Simulation summary

Formula; Space group; System; Functional; Result; measured
V6SnGe; Pm-3; neutral Ge vacancy, 32-atom cell, from the pure elements; BEEF-vdW; formation energy 4.9 eV; -
PdGe on ZnSe(001); -; -; r2SCAN; interface energy 1.01 J/m²; -
kyanite (Al₂SiO₅); P-1, triclinic; -2.4% (100) biaxial strain; r2SCAN; "lattice constant a 5.626 Å; lattice constant b 6.952 Å; lattice constant c 7.662 Å; density 3.804 g/cm³; mean distance to the nearest neighbour 1.701 Å; shortest distance from Al to its first shell of neighbours 1.791 Å"; "Al2SiO5 (P-1): a = 7.12, b = 7.848, c = 5.574 Å (single crystal, single-crystal X-ray diffraction, on the paper's own axes); unstrained Al2SiO5 (kyanite, P-1): density = 3.6 g/cm³ (specific gravity)"
YCo₆Sn₆; P6/mmm, hexagonal; -; r2SCAN; "permittivity at 633 nm (ε1) 9.7; permittivity at 633 nm (ε2) 20"; -
Sc₂ZrPd₃; P4/mmm, tetragonal; (110) surface, t_film = 6.8 Å; r2SCAN; density of states within about 0.2 eV of the Fermi level 0.696 states/eV per atom; -
HoPtGa; Pnma; -; r2SCAN; "width of hyperbolic range 0.00 eV; mean interband ε2 from 800 to 2500 nm 39"; -
CaYGa₃O₇; Cmm2, orthorhombic; -; r2SCAN; "electron mass (along a) 0.41 m_e; electron mass (along b) 0.41 m_e; electron mass (along c) 0.43 m_e"; -
P6₃/mmc Ti₃SiC₂(0001) grown on P6₃/mmc Ti₃AlC₂(0001); -; -; r2SCAN+rVV10; "work of separation 6.40 J/m²; shortest distance across 2.69 Å; contact potential 0.781 eV"; -